r2SCAN predicts that pyrochlore La2Hf2O7 (space group Fd-3m) has a r2SCAN-BTE κl ∥ a at 300 K of 2.92 W/mK, a κL along b at 300 K (r2SCAN, phonon BTE) of 2.92 W/mK, a c-axis lattice thermal conductivity at 300 K from the Boltzmann transport equation with r2SCAN of 2.92 W/mK, a r2SCAN BTE mean free path Λ50 at 50% thermal conductivity accumulation at 300 K of 26.0 nm, a r2SCAN-BTE orientationally averaged lattice thermal conductivity at 300 K in the isotopically pure limit of 2.92 W/mK and a four-phonon scattering rate of heat-carrying phonons normalized to their total rate at 300 K (Boltzmann equation, r2SCAN functional) of 14.9 %. r2SCAN+rVV10 predicts that AgZn2AlTe4 (space group I-42m) has a r2SCAN-BTE κl ∥ a at 300 K of 4.67 W/mK, a κL along b at 300 K (r2SCAN, phonon BTE) of 4.67 W/mK, a c-axis lattice thermal conductivity at 300 K from the Boltzmann transport equation with r2SCAN of 4.08 W/mK, a r2SCAN BTE mean free path Λ50 at 50% thermal conductivity accumulation at 300 K of 139.6 nm, a r2SCAN-BTE orientationally averaged lattice thermal conductivity at 300 K in the isotopically pure limit of 4.53 W/mK and a four-phonon scattering rate of heat-carrying phonons normalized to their total rate at 300 K (Boltzmann equation, r2SCAN functional) of 21.7 %. r2SCAN+rVV10 gives Sr2In2SeS4 (space group P-3m1) a r2SCAN-BTE κl ∥ a at 300 K of 6.31 W/mK, a κL along b at 300 K (r2SCAN, phonon BTE) of 6.31 W/mK, a c-axis lattice thermal conductivity at 300 K from the Boltzmann transport equation with r2SCAN of 1.68 W/mK, a r2SCAN BTE mean free path Λ50 at 50% thermal conductivity accumulation at 300 K of 26.0 nm, a r2SCAN-BTE orientationally averaged lattice thermal conductivity at 300 K in the isotopically pure limit of 4.80 W/mK and a four-phonon scattering rate of heat-carrying phonons normalized to their total rate at 300 K (Boltzmann equation, r2SCAN functional) of 9.9 %. r2SCAN gives half-Heusler ZrCoSb (space group F-43m) a r2SCAN-BTE κl ∥ a at 300 K of 25.85 W/mK, a κL along b at 300 K (r2SCAN, phonon BTE) of 25.85 W/mK, a c-axis lattice thermal conductivity at 300 K from the Boltzmann transport equation with r2SCAN of 25.85 W/mK, a r2SCAN BTE mean free path Λ50 at 50% thermal conductivity accumulation at 300 K of 42.5 nm, a r2SCAN-BTE orientationally averaged lattice thermal conductivity at 300 K in the isotopically pure limit of 27.32 W/mK and a four-phonon scattering rate of heat-carrying phonons normalized to their total rate at 300 K (Boltzmann equation, r2SCAN functional) of 5.0 %. Experimentally, ZrCoSb (F-43m) has a thermal conductivity of 21 W/(m K) (half-Heusler, 298 K) and a thermal conductivity of 15 W/(m K) (300 K). r2SCAN gives ZnGeTeO6 (space group P312) a r2SCAN-BTE κl ∥ a at 300 K of 5.13 W/mK, a κL along b at 300 K (r2SCAN, phonon BTE) of 5.13 W/mK, a c-axis lattice thermal conductivity at 300 K from the Boltzmann transport equation with r2SCAN of 5.27 W/mK, a r2SCAN BTE mean free path Λ50 at 50% thermal conductivity accumulation at 300 K of 49.9 nm, a r2SCAN-BTE orientationally averaged lattice thermal conductivity at 300 K in the isotopically pure limit of 5.23 W/mK and a four-phonon scattering rate of heat-carrying phonons normalized to their total rate at 300 K (Boltzmann equation, r2SCAN functional) of 5.6 %. r2SCAN gives LiAlTe2 (space group I-42d) a r2SCAN-BTE κl ∥ a at 300 K of 6.39 W/mK, a κL along b at 300 K (r2SCAN, phonon BTE) of 6.39 W/mK, a c-axis lattice thermal conductivity at 300 K from the Boltzmann transport equation with r2SCAN of 8.56 W/mK, a r2SCAN BTE mean free path Λ50 at 50% thermal conductivity accumulation at 300 K of 114.1 nm, a r2SCAN-BTE orientationally averaged lattice thermal conductivity at 300 K in the isotopically pure limit of 7.42 W/mK and a four-phonon scattering rate of heat-carrying phonons normalized to their total rate at 300 K (Boltzmann equation, r2SCAN functional) of 14.6 %. r2SCAN+rVV10 predicts that ordered CuIn0.5Al0.5Se2 (space group I-4) has a r2SCAN-BTE κl ∥ a at 300 K of 5.41 W/mK, a κL along b at 300 K (r2SCAN, phonon BTE) of 5.41 W/mK, a c-axis lattice thermal conductivity at 300 K from the Boltzmann transport equation with r2SCAN of 5.49 W/mK, a r2SCAN BTE mean free path Λ50 at 50% thermal conductivity accumulation at 300 K of 185.6 nm, a r2SCAN-BTE orientationally averaged lattice thermal conductivity at 300 K in the isotopically pure limit of 5.47 W/mK and a relative weight of four-phonon processes in the scattering of heat-conducting phonons at 300 K from r2SCAN with van der Waals interactions of 16.8 %. r2SCAN gives GaAlTe3 (space group Cc) a r2SCAN-BTE κl ∥ a at 300 K of 4.28 W/mK, a κL along b at 300 K (r2SCAN, phonon BTE) of 3.28 W/mK, a c-axis lattice thermal conductivity at 300 K from the Boltzmann transport equation with r2SCAN of 4.95 W/mK, a r2SCAN BTE mean free path Λ50 at 50% thermal conductivity accumulation at 300 K of 98.0 nm, a r2SCAN-BTE orientationally averaged lattice thermal conductivity at 300 K in the isotopically pure limit of 4.21 W/mK and a four-phonon scattering rate of heat-carrying phonons normalized to their total rate at 300 K (Boltzmann equation, r2SCAN functional) of 9.9 %. r2SCAN predicts that CuAlTeSe (space group Cc) has a r2SCAN-BTE κl ∥ a at 300 K of 6.75 W/mK, a κL along b at 300 K (r2SCAN, phonon BTE) of 6.03 W/mK, a c-axis lattice thermal conductivity at 300 K from the Boltzmann transport equation with r2SCAN of 7.28 W/mK, a r2SCAN BTE mean free path Λ50 at 50% thermal conductivity accumulation at 300 K of 156.4 nm, a r2SCAN-BTE orientationally averaged lattice thermal conductivity at 300 K in the isotopically pure limit of 6.82 W/mK and a four-phonon scattering rate of heat-carrying phonons normalized to their total rate at 300 K (Boltzmann equation, r2SCAN functional) of 13.1 %. r2SCAN+rVV10 gives Sn2P2Se6 (space group P2_1/c) a r2SCAN-BTE κl ∥ a at 300 K of 0.59 W/mK, a κL along b at 300 K (r2SCAN, phonon BTE) of 0.40 W/mK, a c-axis lattice thermal conductivity at 300 K from the Boltzmann transport equation with r2SCAN of 0.50 W/mK, a r2SCAN BTE mean free path Λ50 at 50% thermal conductivity accumulation at 300 K of 15.3 nm, a r2SCAN-BTE orientationally averaged lattice thermal conductivity at 300 K in the isotopically pure limit of 0.48 W/mK and a four-phonon scattering rate of heat-carrying phonons normalized to their total rate at 300 K (Boltzmann equation, r2SCAN functional) of 16.1 %. r2SCAN gives AgMgGaSe3 (space group Cm) a r2SCAN-BTE κl ∥ a at 300 K of 1.50 W/mK, a κL along b at 300 K (r2SCAN, phonon BTE) of 2.28 W/mK, a c-axis lattice thermal conductivity at 300 K from the Boltzmann transport equation with r2SCAN of 1.55 W/mK, a r2SCAN BTE mean free path Λ50 at 50% thermal conductivity accumulation at 300 K of 40.6 nm, a r2SCAN-BTE orientationally averaged lattice thermal conductivity at 300 K in the isotopically pure limit of 1.82 W/mK and a four-phonon scattering rate of heat-carrying phonons normalized to their total rate at 300 K (Boltzmann equation, r2SCAN functional) of 29.7 %. r2SCAN predicts that Nd2Pt2O7 (space group Fd-3m) has a r2SCAN-BTE κl ∥ a at 300 K of 14.77 W/mK, a κL along b at 300 K (r2SCAN, phonon BTE) of 14.77 W/mK, a c-axis lattice thermal conductivity at 300 K from the Boltzmann transport equation with r2SCAN of 14.77 W/mK, a r2SCAN BTE mean free path Λ50 at 50% thermal conductivity accumulation at 300 K of 165.2 nm, a r2SCAN-BTE orientationally averaged lattice thermal conductivity at 300 K in the isotopically pure limit of 14.95 W/mK and a four-phonon scattering rate of heat-carrying phonons normalized to their total rate at 300 K (Boltzmann equation, r2SCAN functional) of 5.0 %. r2SCAN predicts that Ag2CdGeTe4 (space group I-4) has a r2SCAN-BTE κl ∥ a at 300 K of 1.09 W/mK, a κL along b at 300 K (r2SCAN, phonon BTE) of 1.09 W/mK, a c-axis lattice thermal conductivity at 300 K from the Boltzmann transport equation with r2SCAN of 1.12 W/mK, a r2SCAN BTE mean free path Λ50 at 50% thermal conductivity accumulation at 300 K of 61.1 nm, a r2SCAN-BTE orientationally averaged lattice thermal conductivity at 300 K in the isotopically pure limit of 1.11 W/mK and a four-phonon scattering rate of heat-carrying phonons normalized to their total rate at 300 K (Boltzmann equation, r2SCAN functional) of 26.5 %. r2SCAN+rVV10 predicts that MgBe4Se5 (space group P2_1) has a r2SCAN-BTE κl ∥ a at 300 K of 22.85 W/mK, a κL along b at 300 K (r2SCAN, phonon BTE) of 25.86 W/mK, a c-axis lattice thermal conductivity at 300 K from the Boltzmann transport equation with r2SCAN of 21.09 W/mK, a r2SCAN BTE mean free path Λ50 at 50% thermal conductivity accumulation at 300 K of 231.8 nm, a r2SCAN-BTE orientationally averaged lattice thermal conductivity at 300 K in the isotopically pure limit of 26.92 W/mK and a four-phonon scattering rate of heat-carrying phonons normalized to their total rate at 300 K (Boltzmann equation, r2SCAN functional) of 5.5 %. r2SCAN+rVV10 gives In2AlAs3 (space group I-4m2) a r2SCAN-BTE κl ∥ a at 300 K of 20.22 W/mK, a κL along b at 300 K (r2SCAN, phonon BTE) of 20.22 W/mK, a c-axis lattice thermal conductivity at 300 K from the Boltzmann transport equation with r2SCAN of 12.76 W/mK, a r2SCAN BTE mean free path Λ50 at 50% thermal conductivity accumulation at 300 K of 268.3 nm, a r2SCAN-BTE orientationally averaged lattice thermal conductivity at 300 K in the isotopically pure limit of 17.76 W/mK and a relative weight of four-phonon processes in the scattering of heat-conducting phonons at 300 K from r2SCAN with van der Waals interactions of 15.2 %.